## V2NiRh9 in P4/mmm
r2SCAN meta-GGA results
plasma frequency: 3.92 eV
rms Fermi velocity: 3.02 ×10⁵ m/s
resistivity times mean free path: 11.1 ×10⁻¹⁶ Ω m²
lowest plasma frequency: 3.70 eV
highest plasma frequency: 4.03 eV
resistivity times mean free path along best axis: 10.4 ×10⁻¹⁶ Ω m²

## InMg$_3$Y$_4$ in R$\bar{3}$m, No. 166
r2SCAN meta-GGA results
states at the Fermi level: 0.92 per eV per atom

## Ag$_2$SrBaS$_2$Se in Cm, No. 8, at 3 GPa
GGA-PBEsol results
remark: doubtful
mean electronic relative permittivity: 7.772
long-wavelength refractive index (mean over directions): 2.788

## Mo$_5$Nb$_2$Ta in I4/mmm, No. 139
r2SCAN meta-GGA results
colour CIELAB (L*): 80
colour CIELAB (a*): 1
colour CIELAB (b*): -2
colour CIELAB (C*): 2

## ordered Sn$_{0.125}$Si$_{0.875}$ in Amm2, No. 38, +2.25% uniaxial strain along [001], other dimensions held
GFN1-xTB (tight binding) results
energy relative to the unstrained cell: 4.185 meV/atom
uniaxial stress, positive in tension: 2.549 GPa

## IrFe$_4$Mo in F$\bar{4}$3m, No. 216
r2SCAN meta-GGA results
site moments (Mo): -1.07 μB
site moments (Fe): 2.57 μB
site moments (Ir): 0.32 μB

## ScMg2Rh in Cmcm
r2SCAN meta-GGA results
width of hyperbolic range: 0.00 eV
mean interband ε2 from 800 to 2500 nm: 35

## Li$_2$CuAsO$_7$C in P2$_1$/m, No. 11
r2SCAN meta-GGA results
energy above hull: 61 meV/atom
cohesive energy: 4.59 eV/atom
density: 3.38 g/cm³

## RuAlO$_4$ in P2$_1$/c, No. 14
r2SCAN meta-GGA results
rms displacement along one axis at 298 K (Al): 0.061 Å
rms displacement along one axis at 298 K (Ru): 0.047 Å
rms displacement along one axis at 298 K (O): 0.065 Å

## CuAgPd in P3m1, No. 156
DFT-LDA results
calculated band gap: 0.00 eV

## discandium trisulfide (Sc$_2$S$_3$) in C2/m, No. 12, Li$_{i}$ center, in the growth that favours it most
r2SCAN with HSE06 band edges results
formation energy with Fermi level in mid gap: -0.95 eV

## Mo12NiAl3 in Pmmm
r2SCAN meta-GGA results
reflectance (450 nm): 59 %
reflectance (550 nm): 60 %
reflectance (633 nm): 60 %
reflectance (650 nm): 60 %

## ferruccite (NaBF4) in Cmcm
r2SCAN meta-GGA results
formation energy: -3.18 eV per atom
expt.: formation enthalpy -1843.5 kJ/mol (298 K)

## In$_8$CuAgNi$_2$ in P422, No. 89
MACE-MPA-0 (machine-learned potential) results
shear modulus (Hill average): 18.84 GPa
Young's modulus (Hill average): 51.36 GPa
elastic constant C11: 97.78 GPa
elastic constant C12: 52.67 GPa
elastic constant C13: 44.69 GPa
elastic constant C33: 85.38 GPa

## PtCs$_2$C$_2$ in P$\bar{3}$m1, No. 164
r2SCAN shifted to the HSE06 gap+SOC results
onset of direct absorption at 10 per μm: 1.85 eV
efficiency of an ideal solar cell 0.5 μm thick by direct absorption: 26.9 %

## Ti2FeIn in P4/mmm
r2SCAN meta-GGA results
electrons per atom (filled shells, Ti 3d): 2.9
band centre from the Fermi level (filled shells, Ti 3d): -1.94 eV
electrons per atom (filled shells, Fe 3d): 6.8
band centre from the Fermi level (filled shells, Fe 3d): -2.38 eV
electrons per atom (filled shells, In 5s): 1.1
band centre from the Fermi level (filled shells, In 5s): -6.43 eV

## IrPd3Ge2 in Ibam
r2SCAN meta-GGA results
mean interband ε2 from 800 to 2500 nm: 15

## Ga$_4$In$_2$Te$_3$S$_3$ in Cm, No. 8, +6.75% shear strain between [010] and [001]
DFT-LDA results
calculated smallest direct gap: 0.992 eV

## NbVC in P21/m
PBEsol+DMFT results
largest lasting moment of a d shell in the paramagnet: 0.134 μB
largest instantaneous moment of a d shell: 1.784 μB
mass enhancement of the quasiparticles: 1.163

## Ca8PtAu2 in C2/m
r2SCAN meta-GGA results
daylight through a 10 nm film: 49 %
width of hyperbolic range: 0.00 eV
mean interband ε2 from 800 to 2500 nm: 31

## CoBa$_2$O$_4$ in P2$_1$/c, No. 14
r2SCAN+U results
energy above hull: 0.0 meV/atom
density: 5.56 g/cm³

## tantalum tetratelluride (TaTe$_4$) in P4/mcc, No. 124
PET-OMat-S (machine-learned potential) results
volume: 30.0 Å³ per atom
expt.: TaTe4 (P4cc): volume 28.89 Å³/atom (diffraction)

## NaCs$_2$SbS$_4$ in Fddd, No. 70
r2SCAN+rVV10 results
field gradient Vzz (S): 19.3 ×10²¹ V/m²
field gradient's asymmetry (S): 0.03
quadrupole coupling size (S): 32.5 MHz
highest NQR line (S): 16.2 MHz

## LaMg$_4$Ba in F$\bar{4}$3m, No. 216
GGA-PBEsol results
resistivity at 300 K: 68.0 μΩ cm

## ordered Hf$_{0.5}$Zr$_{0.5}$O$_2$ in Pc, No. 7, La$_{Hf}$–La$_{Hf}$ center, an ordered alloy
HSE06 hybrid DFT results
remark: the host may rearrange around La_Hf–La_Hf(0); La_Hf–La_Hf(-2) can rearrange into a lower defect; La_Hf–La_Hf can rearrange into a lower defect
transition level above valence band (0/-2): 1.13 eV
transition level below conduction band (0/-2): 4.46 eV

## α-quartz silicon(IV) oxide, Na$_{i}$–Mg$_{Si}$ center
HSE06 hybrid DFT results
remark: the host may rearrange around Mg_Si–Na_i(+2)
net spin moment (charge +2): 1 μB

## BaSi2 in P6/mmm, (10-11) surface, 8.7 Å film
HSE06 hybrid DFT results
remark: doubtful: it includes the strain energy of another functional's geometry
surface energy: 0.36 J/m²

## indium(II) telluride (InTe) in Fm$\bar{3}$m, No. 225, no spin
r2SCAN+rVV10 results
formation energy: -0.39 eV per atom
expt.: InTe (I4/mcm): formation enthalpy -17.2 kcal/mol, or -0.373 eV/atom (298 K)

## TbCuS2 in P21/c
r2SCAN meta-GGA results
rms displacement at 298 K (S, a): 0.085 Å
rms displacement at 298 K (S, b): 0.080 Å
rms displacement at 298 K (S, c): 0.083 Å

## Sr2MnZn3Ge4 in P-4m2
r2SCAN meta-GGA results
volume: 20.4 Å³ per atom

## Ga$_2$AgBa$_2$ in C2/m, No. 12
r2SCAN meta-GGA results
elastic constant (C11): 39.6 GPa
elastic constant (C12): 22.8 GPa
elastic constant (C13): 18.2 GPa
elastic constant (C22): 53.7 GPa
elastic constant (C23): 17.2 GPa
elastic constant (C33): 40.1 GPa

## C$_7$H$_8$CuIN$_2$O$_2$ in P$\bar{1}$, No. 2
r2SCAN+rVV10 results
mean Bader basin volume (N): 14.7 Å³
mean Bader basin volume (H): 5.5 Å³
mean Bader basin volume (Cu): 14.3 Å³
mean Bader basin volume (C): 8.8 Å³
mean Bader basin volume (O): 15.0 Å³
mean Bader basin volume (I): 41.7 Å³